First-principles data

HSE predicts that potassium strontium americium oxide (K3SrAm2O6) (C2/m, monoclinic) has a computed VBM–CBM gap of 0.40 eV.
HSE06 with spin–orbit coupling gives electrons as charge carriers in famatinite Cu3SbS4 a S at carrier concentration 1e+18 cm⁻³ and T = 900 K of -18 μV/K, a S at carrier concentration 1e+19 cm⁻³ and T = 900 K of -156 μV/K, a S at carrier concentration 1e+20 cm⁻³ and T = 900 K of -214 μV/K and a S at carrier concentration 1e+21 cm⁻³ and T = 900 K of -85 μV/K.
r²SCAN gives the Cr-Mn-Fe compound Cr2MnFe (F-43m, cubic) an unscreened Drude plasma frequency ħω_p of 2.04 eV, an energy of the lowest plasmon mode of 15.63 eV, a percentage of solar radiation absorbed by an opaque slab of 47 %, a daylight transmittance of a 10 nm film of 16 % and a mean imaginary part of the interband dielectric function from 800 to 2500 nm of 26.
r²SCAN+U and HSE06 gives potassium cobalt oxide (KCoO2) (I-42d, tetragonal) an effective e_33 along the optimum direction of 1.09 C m⁻², a maximum longitudinal piezoelectric strain constant of 28.7 pC/N, a maximum shear piezoelectric charge constant of 129 pC/N, a hydrostatic charge coefficient d_h (absolute value) of 0.0 pC/N, a maximum longitudinal piezoelectric voltage coefficient g_33* of 130 mV m/N and a (k_t²)_max of 5.7 %.
r²SCAN+U gives CuFe3(PO4)4 (Pm) a Cu local moment of -1.00 μ_B.
r²SCAN+rVV10 shifted to the HSE06 gap predicts that GaSb (R-3m) has a computed energy difference ΔE (absorption onset minus band gap) of 0.36 eV, a photon energy at which the direct absorption coefficient reaches 10 μm⁻¹ of 1.68 eV, a direct contribution to the absorption coefficient at 589 nm of 44 per μm and a theoretical maximum power conversion efficiency of a 0.5 μm thick solar cell from direct absorption of 11.7 %.
r²SCAN with spin–orbit coupling predicts that holes in LaAuTeS (R-3m) (remark: The undoped crystal's own electrons and holes change the coefficient by 10 μV/K or more up to 10¹⁹ per cm³ at 300 K, up to 10²⁰ at 600 K and up to 10²⁰ at 900 K, and the second set's often at heavier doping and lower temperature too. Those values, of which some even have their sign reversed, hang on the gap, and on giving electrons and holes the same relaxation time. r2SCAN can close a real gap) has a maximum power factor divided by relaxation time at 600 K with a Seebeck coefficient magnitude of at least 100 μV/K of 10 ×10¹⁰ W/(m K² s) and a maximum power factor divided by relaxation time at 900 K with a Seebeck coefficient magnitude of at least 100 μV/K of 25 ×10¹⁰ W/(m K² s).
r²SCAN+rVV10 gives C12H13N3O4 (Cc, monoclinic) a stiffness matrix element C11 of 23.7 GPa, a stiffness matrix element C12 of 5.9 GPa, a stiffness matrix element C13 of 2.6 GPa, a stiffness matrix element C22 of 46.8 GPa, a stiffness matrix element C23 of 24.3 GPa and a stiffness matrix element C33 of 26.0 GPa.
r²SCAN+SOC predicts that the (10-11) surface of Pd-Ag compound Pd4Ag (R-3m, rhombohedral) (9.5 Å thick layer) (remark: doubtful: it includes the strain energy of another functional's geometry) has a γ_surf of 1.65 J/m^2.
HISS predicts that the (0 0 1) surface of nickel germanide (Ni3Ge4) (C2/m, monoclinic) (14.0 Å thick layer) has a computed VBM–CBM gap of 0.00 eV.
r²SCAN shifted to the HSE06 gap gives potassium beryllium vanadium selenide (KBeVSe3) (Cmcm, orthorhombic) a n_a(589 nm) of 1.84, an index of refraction for b-polarized light (589 nm) of 2.45 and a n_c(589 nm) of 2.57.
G₀W₀@PBE predicts that 1T-zirconium(IV) selenide (P-3m1, trigonal) (after r2SCAN+rVV10 structural relaxation) has a computed VBM–CBM gap of 1.17 eV. In experiments on ZrSe2 (P-3m1), the band gap is 1.12 eV (single crystal, optical absorption).
r²SCAN predicts that copper gallium sulfide (Cu2GaS3) (Imm2, orthorhombic) has a DOS at the Fermi level of 0.51 per eV per atom.
r²SCAN shifted to the HSE06 gap predicts that rubidium ruthenium oxide (Rb3RuO5) (P3121, trigonal) has a computed energy difference ΔE (absorption onset minus band gap) of 0.00 eV, a photon energy at which the direct absorption coefficient reaches 10 μm⁻¹ of 1.72 eV, a direct contribution to the absorption coefficient at 589 nm of 2.1 per μm and a theoretical maximum power conversion efficiency of a 0.5 μm thick solar cell from direct absorption of 20.9 %.
r²SCAN gives vanadium gallium carbide (V2GaC) (R3m, rhombohedral) a lightness (L*) of 75, a CIELAB red-green coordinate a* of -1, a CIE 1976 b* coordinate of 1 and a C* (CIELAB color) of 2.
r²SCAN+rVV10 shifted to the HSE06 gap gives Sr2SeS (P4/mmm, tetragonal) a n(0) of 2.13, a clamped-ion dielectric permittivity ε(∞) of 4.52, a real part of the complex refractive index at 589 nm of 2.22, a long-wavelength Δn of 0.002, a birefringence at a wavelength of 589 nm of 0.002 and an Abbe value of 16.
r²SCAN gives cobalt nickel zinc carbide (Co2NiZnC) (P4/mmm, tetragonal) an unscreened Drude plasma frequency ħω_p of 1.54 eV, a minimum Drude plasma frequency over polarization directions of 1.35 eV, an energy of the lowest plasmon mode of 16.51 eV, a plasmonic quality factor −ε_1/ε_2 at 633 nm of 0.25, a percentage of solar radiation absorbed by an opaque slab of 45 % and a daylight transmittance of a 10 nm film of 29 %.
r²SCAN+U predicts that CdInVF6 (C2) has a magnetisation μ_0M of 0.15 T.
r²SCAN shifted to the HSE06 gap gives Sr3Lu(BO3)3 (R-3, rhombohedral) a refractive index perpendicular to the c axis at 589 nm of 1.74 and a n_c(589 nm) of 1.75.
Boltzmann equation in r²SCAN predicts that Mg3N2 (trimagnesium dinitride) (Ia-3, cubic) has a r2SCAN BTE coherent share of κ_lat at 300 K of 7.22 %, a ratio of κ_L in the most conductive direction to that in the least conductive at 300 K (Boltzmann transport, r²SCAN) of 1.00, a lowest principal lattice thermal conductivity at 300 K from the phonon Boltzmann equation with r2SCAN force constants of 14.47 W/m-K, a ⟨Γ/ω⟩ (phonon BTE, r2SCAN, 300 K) of 1.07 %, a directionally averaged lattice thermal conductivity κ_L at 300 K from the r2SCAN phonon BTE of 14.47 W/m-K and a mean phonon thermal conductivity κ_ph at 300 K and 20 nm grain size calculated with the r2SCAN functional of 4.7 W/m-K.
a learned potential gives a-SiYTiON (20.2 at.% Si, 15.5 at.% Y, 4 at.% Ti, 38 at.% O and 22.3 at.% N) a density ρ of 3.898 g/cm^3, an atomic density (N) of 76.910 atoms/nm³ and a cation coordination number (average) of 5.122.
r²SCAN predicts that the Sr-Zn-Ga compound Sr2Zn3Ga (Fmmm, orthorhombic) has an unscreened Drude plasma frequency ħω_p of 4.39 eV, a minimum Drude plasma frequency over polarization directions of 3.22 eV, an energy of the lowest plasmon mode of 2.95 eV, a width of the transparency window above the plasmon of 0.00 eV, a plasmonic quality factor −ε_1/ε_2 at 633 nm of 1.7 and a percentage of solar radiation absorbed by an opaque slab of 31 %.
r²SCAN gives the Ca-Ni-Al compound Ca2Ni2Al (Immm, orthorhombic) a first-neighbor distance r(Ni–Al) of 2.40 angstrom and a first-neighbor distance r(Ca–Ni) of 3.00 angstrom.
r²SCAN gives nickel tin germanide (Ni2SnGe) (Pbcm, orthorhombic) a shear modulus of 45.6 GPa, an E of 122 GPa, a Poisson's ratio ν of 0.34, a density ρ of 8.44 g/cm^3, a bulk modulus of 120 GPa and a universal anisotropy factor A_U of 4.4.
r²SCAN predicts that the Y-Co-Cu compound YCo2Cu (R3m, rhombohedral) has a mean atomic volume of 16.4 A^3/atom.
HSE predicts that barium copper tantalum oxide (Ba2CuTaO6) (Fm-3m, cubic) has a clamped-ion dielectric permittivity ε(∞) of 7.59, an index of refraction of 2.75, a birefringence of 0.000, a R (below E_g) of 0.218 and an α_el of 21.5 Å³ per formula unit.
HSE predicts that C6H2BrF3 (Pc) has a computed smallest direct band-gap energy E_g,dir of 5.29 eV and a computed fundamental gap including spin–orbit effects of 5.27 eV.
r²SCAN predicts that FePt2 (Immm) has a shear modulus of 71.2 GPa, an E of 194 GPa, a Poisson's ratio ν of 0.36, a density ρ of 17.1 g/cm^3, a bulk modulus of 229 GPa and a universal anisotropy factor A_U of 1.8.
HSE06 with spin–orbit coupling predicts that holes in BiCdO2Cl (P21/m) has a S at carrier concentration 1e+18 cm⁻³ and T = 600 K of 731 μV/K, a S at carrier concentration 1e+19 cm⁻³ and T = 600 K of 532 μV/K, a S at carrier concentration 1e+20 cm⁻³ and T = 600 K of 336 μV/K and a S at carrier concentration 1e+21 cm⁻³ and T = 600 K of 153 μV/K.
GGA-PBEsol gives MgMnCo2 (P4/mmm) (-1.5% biaxial strain in the (001) plane) a lowest Γ-point phonon frequency excluding acoustic modes (imaginary reported as negative) of 196.8 1/cm.
DD-RSH-CAM predicts that Li on Zn's site in Mg3ZnO4 (P-43m) (remark: further charges may be stable) has a (0/-) level relative to the valence band maximum of 2.93 eV and a (0/-) level's depth below the conduction band minimum of 3.56 eV.
vdW-DF2 predicts that the Mg-Cd-Pd-Ga compound MgCdPd4Ga2 (P4/mmm, tetragonal) has a DOS near E_F (about ±0.2 eV) of 0.449 states/eV per atom.